{"formula": "zirconium gallium carbide (Zr4GaC2)", "sg": "Cmcm, orthorhombic", "xc": "r2SCAN", "(1/ρ)(dρ/dT) at room temperature [% per K]": 0.41, "resistivity ρ at T = 77 K [micro-ohm cm]": 4.3, "resistivity of a 8 nm nanowire along the most favorable of the three axes at room temperature [micro-ohm cm]": 33, "current-weighted electron mean free path at room temperature [nm]": 4.8, "Drude lifetime τ_D at room temperature [fs]": 11, "electronic thermal conductivity LσT at room temperature (Wiedemann–Franz) [W/m·K]": 19}
{"formula": "calcium palladium oxide (CaPd3O6)", "sg": "Cmmm, orthorhombic", "xc": "r2SCAN", "electron effective mass m_n* (density of states) [m₀]": 3.3, "electron effective density of states (Nc) at room temperature [per cm³]": 1.5e+20, "energy difference between the first and second conduction bands [eV]": 0.29, "hole mass [m₀]": 1.7, "hole density-of-states effective mass [m₀]": 5.1, "N_V (300 K) [per cm³]": 2.9e+20}
{"formula": "ZnAl2", "sg": "I4/mmm", "xc": "r2SCAN", "bulk resistivity times mean free path along the axis where the product is largest [×10⁻¹⁶ Ω m²]": 5.91}
{"formula": "thallium indium neptunium iodide (Tl2InNpI6)", "sg": "R3, rhombohedral", "xc": "r2SCAN+rVV10", "hole effective mass in the ab plane [m₀]": 0.78, "hole effective mass along the c axis [m₀]": 1.7}
{"formula": "K1 Mg1 Na1 Se4 Sn1", "sg": "P2/c, monoclinic", "xc": "r2SCAN+rVV10", "G [GPa]": 27, "tensile modulus [GPa]": 66}
{"formula": "Sc2Co21B6", "sg": "Fm-3m", "xc": "r2SCAN", "heat of formation [eV per atom]": -0.2}
{"formula": "X2 phase Y2SiO5", "xc": "r2SCAN", "low-frequency dielectric constant": 11, "observed": "static permittivity 10.39 (monoclinic, single crystal, along b, 296 K, multi-mode whispering gallery microwave resonator)"}
{"formula": "intermetallic ScPtCuSn", "sg": "F-43m, cubic", "xc": "r2SCAN", "elastic constant C11 [GPa]": 144, "elastic constant C12 [GPa]": 134, "elastic constant C44 [GPa]": 67.5}
{"formula": "calcium tantalum oxide (Ca4Ta2O9)", "sg": "P21/c, monoclinic", "case": "oxygen vacancy (VO), site 4e, (x, y, z) = (0.2, 0.7, 0.63), μ limit with the lowest defect E_form", "xc": "r2SCAN with HSE06 band edges", "defect formation energy of the +2 charge state for E_F at the valence band edge [eV]": -6.27, "defect formation energy of the +1 charge state for E_F at the valence band edge [eV]": -2.51, "defect formation energy of the 0 charge state for E_F at the valence band edge [eV]": 1.98, "defect formation energy of the -1 charge state for E_F at the valence band edge [eV]": 7.20}
{"formula": "PrMgSn", "sg": "I4/mmm", "xc": "r2SCAN", "ω_p [eV]": 2.81, "Fermi-surface rms average of v_F [×10⁵ m/s]": 4.44, "figure of merit ρ_0λ [×10⁻¹⁶ Ω m²]": 29.5, "lowest Drude plasma frequency [eV]": 2.06, "largest principal plasma frequency [eV]": 3.12, "electrical resistivity times electron mean free path (ρ·λ) for transport along the best axis [×10⁻¹⁶ Ω m²]": 25.0}
{"formula": "Sr5Ga6O14", "sg": "P21/c", "xc": "HSE06", "computed band gap E_g [eV]": 4.8}
{"formula": "manganese plutonium chloride (MnPuCl5)", "sg": "C2/c, monoclinic", "xc": "r2SCAN+U+rVV10", "saturation magnetisation μ_0M_s [T]": 0.55}
{"formula": "potassium lead gallium telluride (KPbGaTe3)", "sg": "Cmcm, orthorhombic", "xc": "r2SCAN+rVV10", "minimum gallium–tellurium bond distance d_min [angstrom]": 2.59, "minimum lead–tellurium bond distance d_min [angstrom]": 3.18, "minimum potassium–tellurium bond distance d_min [angstrom]": 3.57}
{"formula": "ilmenite-type MgGeO3", "sg": "R-3", "xc": "HSE06, on the structure from r2SCAN, of the electrons alone, at long wavelengths", "HSE06 refractive index": 1.817, "HSE06-calculated refractive-index anisotropy Δn": 0.076, "observed": "MgGeO3 (phase not stated): refractive index 1.759 (at 589 nm, greatest principal value)"}
{"formula": "cesium manganese fluoride (CsMnF4)", "sg": "P4/n, tetragonal", "xc": "r2SCAN+U", "EFG V_zz (Mn) [×10²¹ V/m²]": -1.99, "η_Q(Mn)": 0.87, "absolute value of the nuclear quadrupole coupling constant of manganese [MHz]": 15.9, "highest pure quadrupole resonance frequency of manganese [MHz]": 4.30}
{"formula": "NiCN2", "sg": "P63/mmc", "case": "at 300 K", "xc": "r2SCAN", "median mean free path (MFP) of heat-conducting phonons [nm]": 25, "median v_g of heat-carrying phonons [km s⁻¹]": 3.6, "median phonon lifetime (heat-carrying modes) [ps]": 5.9}
{"formula": "intermetallic Ti2FeNi9", "sg": "P4/mmm, tetragonal", "xc": "r2SCAN", "partial DOS of Ti 3d states at E_F per eV and Ti atom": 0.15, "partial DOS of Fe 3d states at E_F per eV and Fe atom": 0.12, "partial DOS of Ni 3d states at E_F per eV and Ni atom": 0.38}
{"formula": "Au", "sg": "Fm-3m, cubic", "case": "magnesium substitutional (MgAu), site fraction 1/27", "xc": "r2SCAN", "remark": "doubtful", "energy of substitution [eV]": -1.5}
{"formula": "double perovskite Sr2YSbO6", "case": "fluorine replacing oxygen (FO), Wyck. 4e, frac. coords [0.19, 0.02, 0.27]", "xc": "r2SCAN with HSE06 band edges", "FWHM at room temperature of the luminescence from hole capture by a centre of charge -1 [eV]": 0.75}
{"formula": "FeC3O3Se", "sg": "P-1", "xc": "r2SCAN+rVV10", "energy above hull (E_hull) [meV per atom]": 285, "E_coh [eV per atom]": 5.56, "ρ [g/cm3]": 2.77}
{"formula": "intermetallic Pd2Pt6Cu", "sg": "P-6m2, hexagonal", "xc": "r2SCAN", "heat of formation [eV per atom]": 0.0}
{"formula": "ramsdellite TiO2", "case": "uniaxial strain ε = +2.4% along [001]", "xc": "r2SCAN", "mean atomic volume [Å^3/atom]": 11, "observed": "unstrained TiO2 (Pnma): volume 11.43 Å³/atom (diffraction)"}
{"formula": "monoclinic HfO2", "case": "calcium-niobium pair (CaHf–NbHf)", "xc": "HSE06", "remark": "shallow levels aren't counted", "min. stable charge state [e]": -3}
{"formula": "tin selenide (SnSe2)", "sg": "R-3m, rhombohedral", "case": "valence-band holes", "xc": "r2SCAN+SOC", "remark": "The undoped crystal's own electrons and holes change the coefficient by 10 μV/K or more up to 10¹⁹ per cm³ at 600 K and up to 10²⁰ at 900 K, and the second set's often at heavier doping and lower temperature too. Those values, of which some even have their sign reversed, hang on the gap, and on giving electrons and holes the same relaxation time. r2SCAN usually makes a gap too narrow. HSE06 gives these bands a gap of 0.95 eV", "Seebeck coefficient α for a doping density of 1e+18/cm³ at 900 K [μV/K]": -131, "Seebeck coefficient α for a doping density of 1e+19/cm³ at 900 K [μV/K]": 59, "Seebeck coefficient α for a doping density of 1e+20/cm³ at 900 K [μV/K]": 408, "Seebeck coefficient α for a doping density of 1e+21/cm³ at 900 K [μV/K]": 236}
{"formula": "AlB2-type MnB2", "xc": "PBEsol", "bulk resistivity at room temperature [micro-ohm cm]": 27, "observed": "resistivity 71 μΩ cm (293 K)"}
{"formula": "As1 Ba1 O6 V1", "sg": "P312, trigonal", "xc": "r2SCAN", "band gap pressure coefficient [meV/GPa]": -4.9, "computed slope of E_g versus the natural logarithm of volume [eV]": 0.51, "computed logarithmic volume derivative of the minimum direct bandgap [eV]": 0.51, "incompressibility K [GPa]": 104}
{"formula": "olivine-type Ca2GeO4", "case": "native germanium interstitial (Ge_i)", "xc": "r2SCAN with HSE06 band edges", "remark": "further charges may be stable", "E_ZPL (hole capture, initial charge +1) [eV]": 3.35, "relaxation energy E_rel (hole capture, initial charge +1) [eV]": 1.35, "luminescence band maximum for radiative capture of a hole by the defect with charge +1 [eV]": 2.00, "FWHM at room temperature of the luminescence from hole capture by a centre of charge +1 [eV]": 0.72}
{"formula": "Ba2Au3GaSb4", "sg": "P-4m2", "xc": "r2SCAN+rVV10", "average QTAIM atomic volume of Ba [Å3]": 27.3, "average QTAIM atomic volume of Au [Å3]": 26.6, "average QTAIM atomic volume of Ga [Å3]": 20.8, "average QTAIM atomic volume of Sb [Å3]": 27.9}
{"formula": "intermetallic YScW4", "sg": "F-43m, cubic", "xc": "r2SCAN", "average QTAIM atomic volume of Y [Å3]": 14.6, "average QTAIM atomic volume of Sc [Å3]": 11.4, "average QTAIM atomic volume of W [Å3]": 22.3}
{"formula": "B2 Cr1 F8", "sg": "C2/m, monoclinic", "xc": "r2SCAN+U+rVV10", "T_N [K]": 0.71, "mean-field ordering temperature [K]": 1.8, "Curie–Weiss temperature [K]": -1.7, "total magnon bandwidth W_mag [meV]": 0.24, "maximum magnon velocity [km s⁻¹]": 0.16, "lowest magnon propagation speed [km s⁻¹]": 0.02}
{"formula": "Ni2V8O15", "sg": "C2/c", "xc": "r2SCAN+U", "saturation magnetisation μ_0M_s [T]": 0.47, "spin polarization at the Fermi level [%]": 100}
{"formula": "tetragonal CoSe", "sg": "P4/nmm, tetragonal", "xc": "r2SCAN", "r²SCAN-calculated μ_0M_s [T]": 0.00}